First-principles data

[TM] TaNbIr6 in P-6m2, +3% biaxial strain in the (0001) plane: V/N = 15.3 Å³ per atom
[HSEsol] V2WMo in Fm-3m, at 1.5 GPa: V/N = 13.8 Å³ per atom
[r²SCAN+rVV10] HgPd4Sb12 in Im-3, #204: V/N = 25.2 Å³ per atom
[r²SCAN+U] MoYF6 in R-3, #148: V/N = 17.9 Å³ per atom
[MS1] Ir3PtSn8 in Pm-3m: V/N = 21.3 Å³ per atom
[BEEF-vdW] SnHfO4 in Cmmm, #65, under biaxial strain of -2.25% in the (100) plane: V/N = 12.3 Å³ per atom
[DFT (r2SCAN)] TiInNa2S4 in P2/m, #10: V/N = 20.0 Å³ per atom
[PET-OMat-S (machine-learned potential)] Sn2Ge3SSe4 in R3m: V/N = 25.1 Å³ per atom
[SCAN] FeCr3Mo2 in R-3m, #166, 12 GPa: V/N = 12.0 Å³ per atom
[DFT (PBEsol)] SnLiAs in R-3m, #166, under biaxial strain of -1% in the (10-10) plane: V/N = 21.4 Å³ per atom
[DFT (r2SCAN)] ZnNi2Sc in P4/mmm, #123: V/N = 13.5 Å³ per atom
[vdW-DF-cx] SrPbZn2O2S2 in P3m1: V/N = 19.3 Å³ per atom
[EAM (force field)] Fe4MoTa in P-3m1, #164, under biaxial strain of +1.2% in the (0001) plane: V/N = 13.3 Å³ per atom
[r²SCAN+U] K3U2NpO9 in P-3m1: V/N = 15.9 Å³ per atom
[r²SCAN+rVV10] Y6Ge2SbTe3 in C2/m, #12: V/N = 28.1 Å³ per atom
[r²SCAN-L] Ga2Al2SbAs3 in Pmm2, #25, under biaxial strain of +1.5% in the (001) plane: V/N = 24.8 Å³ per atom
[r²SCAN+rVV10] Ga2PdSe4 in Pnnm, #58: V/N = 24.3 Å³ per atom
[MACE-MPA-0 (machine-learned potential)] Ba2BiTaO6 in C2/m: V/N = 16.3 Å³ per atom
[vdW-DF3-opt2] AgZn2AlSe4 in I-42m: V/N = 23.5 Å³ per atom
[DFT-LDA] NbSiAs in P4/nmm, #129: V/N = 15.6 Å³ per atom [experimental value: volume = 16.04 Å³/atom (diffraction)]
[vdW-DF3-opt2] zinc-blende aluminum phosphide in F-43m, #216: V/N = 20.6 Å³ per atom
[hybrid DFT (HSE06)] VNa3Te4 in R3m, #160: V/N = 30.9 Å³ per atom
[r²SCAN+rVV10] NbHf10CoBa12O36 in R3m, #160: V/N = 14.4 Å³ per atom
[DFT (r2SCAN)] Ga2Ir2MgCa in P-3m1, #164: V/N = 18.3 Å³ per atom
[r²SCAN+rVV10] α-ZrBa2F8: V/N = 14.4 Å³ per atom
[DFT (r2SCAN)] Zn3In3Si2TaO14 in P321, #150: V/N = 12.2 Å³ per atom
[DFT (r2SCAN)] Cu2MgCa2 in Immm, #71: V/N = 22.9 Å³ per atom
[hybrid DFT (HSE06)] hafnon (hafnium silicate), under biaxial strain of +1% in the (001) plane: V/N = 10.8 Å³ per atom [experimental value: unstrained HfSiO4 (I41/amd): volume = 10.73 Å³/atom (diffraction)]
[DFT (r2SCAN)] Ba6Nb5S17 in P1: V/N = 25.2 Å³ per atom
[rev-vdW-DF2] Sr2Ag3In in Cm, at 1 GPa: V/N = 26.1 Å³ per atom
[DFT (PBE)] perovskite YTiO3 in Pnma: V/N = 11.7 Å³ per atom [experimental value: volume = 11.55 Å³/atom (293 K, diffraction)]
[r²SCAN+rVV10] ZnCuPdLa in R3m, #160, under biaxial strain of -1% in the (0001) plane: V/N = 19.5 Å³ per atom